Simulation summary

Within r2SCAN+rVV10, SrCaTe2 in P63/mmc is found to have a mean electron effective mass of 0.44 m_e. Within r2SCAN with HSE06 band edges, a missing Cd atom (VCd) in Cd2K3O6Sb in C2/m, No. 12 is found to have a zero phonon line (electron capture at charge -1) of 1.81 eV, a relaxation energy (electron capture at charge -1) of 0.96 eV, a mean phonon energy (electron capture at charge -1) of 47 meV, a lower bound on the Huang Rhys factor (electron capture at charge -1) of 20.4, a classical barrier to nonradiative capture (electron capture at charge -1) of 0.19 eV and an emission peak if radiative (electron capture at charge -1) of 0.84 eV. Within r2SCAN+rVV10, AgTe2 in Pnnm, No. 58 is found to have a bulk modulus of 50 GPa. Within r2SCAN + spin-orbit coupling, Co3Ni in Pmm2 is found to have an orbital moments (spins along b, Ni) of 0.043 μB and an orbital moments (spins along c, Ni) of 0.039 μB. Ag2MgS4Sn in P-42m, No. 111 was studied in r2SCAN (remark: signs depend on the cell's orientation), where its electrons' part of the Pockels coefficient (r41) equals -0.53 pm/V and its electrons' part of the Pockels coefficient (r63) equals -0.59 pm/V. YNbRh2Sb2 in Pmn21 was studied in r2SCAN, where its energy above hull equals 0.0 meV/atom, its cohesive energy equals 5.36 eV/atom, its density equals 8.24 g/cm³ and its formation energy with spin-orbit coupling equals -0.936 eV/atom. Ca3Hf2ZrAs6 in C2/m was studied in HSE06, where its theoretical band gap equals 0.0 eV. Within r2SCAN, AgFe2NaS4 in P21, No. 4 is found to have a density of 3.52 g/cm³, an energy above competing phases of 7 meV/atom and a cohesive energy of 3.81 eV/atom. Within r2SCAN, CoSiSr in P4/nmm, No. 129 is found to have an electron phonon coupling lambda of 0.17, a three lowest branches share of lambda of 22 %, a superconducting temperature of 0.00 K, a superconducting temperature anisotropic of 0.00 K, a Sommerfeld coefficient with phonon enhancement of 3.8 mJ/(K² mol of formula units) and a states of both spins at Fermi level of 0.46 per eV per atom. ZnRh5S8 in F-43m was studied in r2SCAN, where its formation energy equals -0.6 eV/atom. Ni4PdAl5 in P4/mmm was studied in r2SCAN, where its reflectance (450 nm) equals 46 %, its reflectance (550 nm) equals 32 %, its reflectance (633 nm) equals 34 % and its reflectance (650 nm) equals 38 %. Within r2SCAN shifted to the HSE06 gap, Ag2BaF6Pd in C2/m, No. 12 is found to have an onset of direct absorption at 1 per μm of 3.59 eV, a theoretical onset above band gap of 0.30 eV, an onset of direct absorption at 10 per μm of 6.47 eV, a direct absorption at 589 nm of 0.00 per μm and an efficiency of an ideal solar cell 0.5 μm thick by direct absorption of 0.6 %. Within r2SCAN, theta-TaN in P-6m2 is found to have a volume of 11 Å³/atom. As measured, it has a volume of 10.78 Å³/atom (diffraction). Within PBEsol, HfMo5 in Cmmm, No. 65 (in the VMo5 lattice) is found to have a density of states within about 0.2 eV of the Fermi level of 0.449 states/eV per atom, a shear modulus (Hill average) of 130.0 GPa, a Young's modulus (Hill average) of 343.5 GPa, a Poisson's ratio (Hill average) of 0.321, a longitudinal speed of sound in a polycrystal of 6.354 km/s and a transverse speed of sound in a polycrystal of 3.263 km/s. Within r2SCAN with HSE06 band edges, La at the Ba position (LaBa) in BBaO4Sb in Pnma, No. 62 is found to have a zero phonon line (hole capture at charge -1) of 3.45 eV, a relaxation energy (hole capture at charge -1) of 0.95 eV, a mean phonon energy (hole capture at charge -1) of 49 meV, a lower bound on the Huang Rhys factor (hole capture at charge -1) of 19.5, a classical barrier to nonradiative capture (hole capture at charge -1) of 1.63 eV and an emission peak if radiative (hole capture at charge -1) of 2.49 eV. ordered Hf0.5Ti0.5Si2 in F222, No. 22 was studied in PBEsol, where its density of states within about 0.2 eV of the Fermi level equals 0.345 states/eV per atom.